Computed values

orthorhombic HgCd3S4 [No. 31] by r2SCAN+rVV10 → lattice vibrational entropy at 50 K 64.8 J/(mol K), lattice vibrational entropy at 100 K 132.0 J/(mol K), lattice vibrational entropy at 200 K 236.0 J/(mol K), lattice vibrational entropy at 298 K 307.2 J/(mol K), lattice vibrational entropy at 600 K 441.6 J/(mol K), lattice vibrational entropy at 1000 K 542.4 J/(mol K)
tetragonal BaRhPdSi2 [No. 119] by DFT-r2SCAN → formation energy relative to the convex hull 95 meV atom⁻¹, cohesive energy of the solid 4.95 eV atom⁻¹, density of states at the Fermi level 0.64 per eV per atom, γ_band 7.55 mJ/(mol K²), ρ 6.30 g/cc
orthorhombic Fe3Rh2Pd3 [No. 47] by DFT-r2SCAN → formation energy relative to the convex hull 79 meV atom⁻¹, cohesive energy of the solid 4.76 eV atom⁻¹, density of states at the Fermi level 0.51 per eV per atom, γ_band 9.60 mJ/(mol K²), ρ 10.3 g/cc
Sc9W11Ge4Si12 [Pm], element: Ge by r2SCAN, harmonic → upper edge divided by lower edge of the lowest-frequency gap in the r2SCAN phonon spectrum (set to 1 without a gap) 1.07, r2SCAN zero-point vibrational energy 44.5 meV atom⁻¹, vibrational contribution to the entropy at 298 K using the r²SCAN functional 925 J/(mol K), Ge phonon band center from r2SCAN 222 cm-1, ⟨F⟩_Ge (r²SCAN) 229 N/m, one-dimensional root-mean-square displacement of germanium at 0 K from r2SCAN 0.0346 Å
tetragonal HfSnO4 [No. 119] by DFT-r2SCAN → lattice vibrational entropy at 50 K 7.2 J/(mol K), lattice vibrational entropy at 100 K 28.2 J/(mol K), lattice vibrational entropy at 200 K 75.6 J/(mol K), lattice vibrational entropy at 298 K 115.8 J/(mol K), lattice vibrational entropy at 600 K 205.2 J/(mol K), lattice vibrational entropy at 1000 K 277.8 J/(mol K)
rock-salt columbium carbide (NbC) by DFT-r2SCAN → equilibrium volume at room temperature 11.36 Å³ per atom, mass density at room temperature 7.67 g/cc, static bulk modulus 311 GPa, B(0 K) 305 GPa, B(300 K) 301 GPa, constant-pressure heat capacity at room temperature 38.4 J/(mol K) [experimental value: volume 11.16 Å³/atom (diffraction), density 7.82 g/cm³ (cubic, theoretical (fully dense)), bulk modulus 311 GPa (NaCl type), heat capacity 36.8 J/(mol K) (B1)]
NaEu2Te3 [C2/c] by r2SCAN+rVV10 → formation energy relative to the convex hull 5 meV atom⁻¹, cohesive energy of the solid 3.87 eV atom⁻¹, density of states at the Fermi level 1.02 per eV per atom, γ_band 14.46 mJ/(mol K²), ρ 5.92 g/cc, formation energy with SOC -1.641 eV atom⁻¹
tetragonal Sr2ScPd7P3 [No. 119] by DFT-r2SCAN → formation energy relative to the convex hull 15 meV atom⁻¹, cohesive energy of the solid 4.53 eV atom⁻¹, density of states at the Fermi level 0.35 per eV per atom, γ_band 10.7 mJ/(mol K²), ρ 7.56 g/cc
rhombohedral silicon(IV) oxide (SiO2) [No. 155], element: O by r2SCAN, harmonic, at constant volume → Cv (r2SCAN, harmonic, T = 298 K) 43.8 J/(mol K) [experimental value: SiO2 (quartz α): heat capacity 44.43 J/(mol K)]
BiNiO3 [R3c] by PBEsol+DMFT → γ 12.410 mJ/(mol K²)
GaCrSbO6 [P42nm] by r2SCAN+U → lattice vibrational entropy at 50 K 4.5 J/(mol K), lattice vibrational entropy at 100 K 25.2 J/(mol K), lattice vibrational entropy at 200 K 83.7 J/(mol K), lattice vibrational entropy at 298 K 140.4 J/(mol K), lattice vibrational entropy at 600 K 270.0 J/(mol K), lattice vibrational entropy at 1000 K 378.0 J/(mol K)
B11 TiAu, -3% biaxial strain in the (110) plane by PBEsol+DMFT → γ 2.838 mJ/(mol K²)
hexagonal LaFe3Ga2 [No. 191] by DFT-r2SCAN → formation energy relative to the convex hull 258 meV atom⁻¹, cohesive energy of the solid 4.09 eV atom⁻¹, density of states at the Fermi level 0.70 per eV per atom, γ_band 9.90 mJ/(mol K²), ρ 7.48 g/cc
cubic Cu3CrS4 [No. 215] by DFT-r2SCAN → isochoric molar heat capacity at 50 K 45.6 J/(mol K), isochoric molar heat capacity at 100 K 99.2 J/(mol K), isochoric molar heat capacity at 200 K 157.6 J/(mol K), isochoric molar heat capacity at 298 K 177.6 J/(mol K), isochoric molar heat capacity at 600 K 193.6 J/(mol K), isochoric molar heat capacity at 1000 K 197.6 J/(mol K)
L12 VPd3, +1.5% uniaxial strain along [111] by PBEsol+DMFT (remark: not the ground state) → γ 74.60 mJ/(mol K²)
cubic Ti2V11Al3 [No. 221], double counting: fixed, bands: pbesol, kelvin: 600 by PBEsol+DMFT at 600 K with a fixed double counting → magnetic-ion character at the poorer band edge in DMFT, set to 0 if gapless or if a wide band determines the gap 0.00 %, electronic heat capacity coefficient by DMFT 91 mJ/(mol K²)
marcasite-type ruthenium dinitride (RuN2) by PBEsol+DMFT → γ 4.059 mJ/(mol K²)
tetragonal WNi7 [No. 139] by PBEsol+DMFT → γ 28.976 mJ/(mol K²)
hexagonal CoNiPt2 [No. 187], on the lattice of CoNiCu2 by PBEsol+DMFT → γ 36.160 mJ/(mol K²)
hexagonal TiAuAl [No. 194], +0.75% biaxial strain in the (10-10) plane by PBEsol+DMFT → γ 13.311 mJ/(mol K²)
tetragonal Y3Ru2Ni [No. 123], -1% biaxial strain in the (110) plane by PBEsol+DMFT → γ 5.820 mJ/(mol K²)
rhombohedral La2SbTe [No. 166] by PBEsol, harmonic, at constant volume → vibrational heat capacity at 298 K from PBEsol harmonic phonon calculations 97.6 J/(mol K)
LaScS3 [Pnma], element: La by r2SCAN, harmonic → upper edge divided by lower edge of the lowest-frequency gap in the r2SCAN phonon spectrum (set to 1 without a gap) 1.05, r2SCAN zero-point vibrational energy 36.5 meV atom⁻¹, vibrational contribution to the entropy at 298 K using the r²SCAN functional 152.5 J/(mol K), La phonon band center from r2SCAN 100 cm-1, ⟨F⟩_La (r²SCAN) 106 N/m, one-dimensional root-mean-square displacement of lanthanum at 0 K from r2SCAN 0.0389 Å
CoCu [Pm-3m] by PBEsol+DMFT → γ 45.74 mJ/(mol K²)